{"formula": "rubidium gold arsenide RbAu2As", "sg": "I41/amd", "xc": "r²SCAN", "magnetic moment [μB/atom]": 0.0}
{"formula": "calcium yttrium beryllium nitride Ca2Y2BeN4", "sg": "I4/mmm", "xc": "r²SCAN", "magnetic moment [μB/atom]": 0.0}
{"formula": "thallium niobium telluride Tl3NbTe4", "sg": "I-43m", "xc": "HSE06", "calculated band gap [eV]": 2.0}
{"formula": "MgHgO2", "sg": "R-3m", "xc": "G0W0 with spin-orbit coupling", "calculated band gap [eV]": 3.4}
{"formula": "zirconium iron phosphide ZrFeP", "sg": "Pnma", "xc": "r²SCAN", "spin polarisation of the current, negative for the minority spin [%]": 0.0, "lowest plasma frequency of any direction [eV]": 1.78, "highest plasma frequency of any direction [eV]": 2.06, "resistivity times mean free path [10⁻¹⁶ Ω m²]": 31.9, "resistivity times mean free path, along the best axis [10⁻¹⁶ Ω m²]": 29.4, "resistivity times mean free path, along the worst axis [10⁻¹⁶ Ω m²]": 37.6}
{"formula": "L12 TaIr3", "sg": "Pm-3m", "xc": "r²SCAN", "formation energy [eV/atom]": -0.8}
{"formula": "β-Sn", "sg": "I41/amd", "case": "at 3 gigapascals", "xc": "GFN1-xTB (tight binding)", "remark": "without LO-TO splitting", "highest zone-center phonon [cm-1]": 217, "experimental value": "Sn (beta-Sn, body-centred tetragonal, I41/amd) at ambient pressure: highest zone-centre phonon = 125.1 cm⁻¹ (300 K, Raman scattering)"}
{"formula": "Zr4TcOs3 intermetallic", "sg": "Im-3m", "xc": "r²SCAN", "magnetic moment [μB/atom]": 0.0}
{"formula": "rocksalt HfN", "case": "ε_biax = -3.6% in the (110) plane", "xc": "PBEsol", "density of states within about 0.2 eV of the Fermi level [states/eV per atom]": 0.277, "mean Fermi velocity [10⁵ m/s]": 11.28, "Drude plasma energy (mean over directions) [eV]": 9.466, "resistivity times mean free path, ρλ (mean over directions) [10⁻¹⁶ Ω m²]": 6.496, "energy relative to the unstrained cell [meV/atom]": 53.72, "mean in-plane stress, positive in tension [GPa]": -22.47, "experimental value": "HfN (Fm-3m): plasma energy = 8.09 eV (film, 295 K, Drude-Lorentz fit to published optical spectra)"}
{"formula": "L12 TiRh3", "xc": "r²SCAN", "lowest optical phonon at the zone centre (negative if imaginary) [cm⁻¹]": 169.1}
{"formula": "Ba2PbTeO6", "sg": "C2/m", "xc": "HSE06", "volume [Å³/atom]": 16}
{"formula": "rubidium sodium gold oxide RbNa2AuO2", "sg": "Pnnm", "xc": "r²SCAN", "magnetic moment [μB/atom]": 0.0}
{"formula": "V2GaN", "sg": "P63/mmc", "case": "no spin", "xc": "r²SCAN", "bulk modulus [GPa]": 185}
{"formula": "strontium palladium hydride SrPdH2", "sg": "P4/mmm", "xc": "anisotropic Eliashberg theory in PBEsol", "superconducting temperature by anisotropic Eliashberg theory [K]": 0.6}
{"formula": "titanium zinc nitride Ti3ZnN", "sg": "Pm-3m", "xc": "PBEsol", "volume [Å³/atom]": 13}
{"formula": "ZrZn intermetallic", "sg": "R-3m", "xc": "r²SCAN", "calculated band gap [eV]": 0.0}
{"formula": "cesium barium strontium chloride Cs2BaSrCl6", "sg": "Fm-3m", "xc": "r²SCAN", "density [g/cm³]": 2.96, "energy above competing phases [meV/atom]": 52, "cohesive energy [eV/atom]": 3.90}
{"formula": "MgTiO(PO4)F", "sg": "P212121", "xc": "r²SCAN", "static dielectric constant": 17}
{"formula": "cesium silver zirconium selenide Cs2Ag2ZrSe4", "sg": "C222", "xc": "HSEsol", "calculated least direct gap [eV]": 3.12, "density [g/cm³]": 5.29, "energy above competing phases [meV/atom]": -23}
{"formula": "neodymium technetium silicide NdTc2Si2", "sg": "I4/mmm", "xc": "r²SCAN", "density [g/cm³]": 7.39, "states at Fermi level [per eV per atom]": 0.819}
{"formula": "CdGeN2", "sg": "Pca21", "xc": "an optimally tuned hybrid with spin-orbit coupling", "calculated band gap [eV]": 2.3}
{"formula": "Th6Mn23-type Hf6Co23", "xc": "r²SCAN", "remark": "the magnetic order is undecided", "magnetic moment [μB/atom]": 1.1, "experimental value": "saturation moment per atom = 0.523 μB (Th6Mn23 type)"}
{"formula": "zinc gallium phosphide ZnGa2P4", "sg": "C2221", "xc": "HSE06", "calculated band gap [eV]": 1.7}
{"formula": "barium telluride BaTe2", "sg": "I4/mcm", "xc": "r²SCAN+rVV10", "bulk modulus [GPa]": 33}
{"formula": "diaspore-type Fe(OH)F", "xc": "r²SCAN+U", "density [g/cm³]": 3.85, "energy above competing phases [meV/atom]": -14}
{"formula": "tin silicide SnSi3", "sg": "P-4m2", "case": "uniaxial strain ε = -0.8% along [100]", "xc": "HSE06", "calculated band gap [eV]": 0.7}
{"formula": "α-GeTe", "sg": "R3m", "xc": "PBEsol", "bulk modulus [GPa]": 44, "experimental value": "bulk modulus = 35 GPa (synchrotron powder XRD in a diamond anvil cell)"}
{"formula": "platinum bromide PtBr4", "sg": "P21/c", "xc": "HSE06", "calculated least direct gap [eV]": 1.97}
{"formula": "Li2AlCrO4", "sg": "P2/m", "case": "u: 6.0, double counting: following, kelvin: 600", "xc": "PBEsol+DMFT at 600 K with U = 6 eV", "magnetic ions' share of the states at the poorer edge of the gap by DMFT, taken as 0 if there is no gap or a wide band sets it [%]": 79}
{"formula": "ZrSiC2", "sg": "R3m", "case": "uniaxial strain ε = +1.5% along [0001]", "xc": "PBE", "electron effective mass [m_e]": 0.49}
{"formula": "nickel zinc sulfide NiZnS4", "sg": "P21/c", "case": "(010) surface, 8.6 Å thick layer", "xc": "PBEsol", "work function [eV]": 4.9}
{"formula": "AgHgSBr", "sg": "Pmma", "xc": "r²SCAN+rVV10", "density [g/cm³]": 6.70, "cohesive energy [eV/atom]": 2.47, "experimental value": "AgHgSBr (orthorhombic): density = 6.59 g/cm³ (X-ray density)"}